Simulation summary

compound	symmetry	case	theory	result	expt.
InGa3Se4	Cm	-	SevenNet-0+D3(BJ) (machine-learned potential)	bulk elastic modulus 31 GPa	-
AgAuSe3	C2/c	non-spin-polarized	r²SCAN+rVV10	formation energy per atom 0.1 eV/atom	-
ordered Mg0.25Zn0.75S	P-43m	-	r²SCAN	calculated bandgap 2.9 eV	Mg0.25Zn0.75S (alloy, P63mc): band gap = 3.95 eV (film, 300 K, optical transmission)
Hg4Mg3Pb	P4/mmm	-	GGA-PBEsol	calculated bandgap 0.0 eV	-
Ga-doped Ge (10^20.02 cm⁻³) grown at 850 °C	-	-	r²SCAN	log10 of the hole concentration in cm⁻³ 20.02; base-10 logarithm of the equilibrium solubility in cm⁻³ 20.91; supersaturation in energy terms -0.669 eV	-
rock salt BiLu	Fm-3m	-	PBEsol with the coupling to phonons	γ 0.82 mJ/(mol K²)	-
BeMnO4Si	Pc	-	GGA-PBE	ρ_calc 3.33 g/cm^3; E_hull (compound itself excluded from the hull) 37 meV/atom; crystal binding energy relative to isolated atoms 5.87 eV/atom	-
AlGaO3	R-3	-	r²SCAN	ρ_calc 5.30 g/cm^3; E_hull (compound itself excluded from the hull) 13 meV/atom; crystal binding energy relative to isolated atoms 5.68 eV/atom	-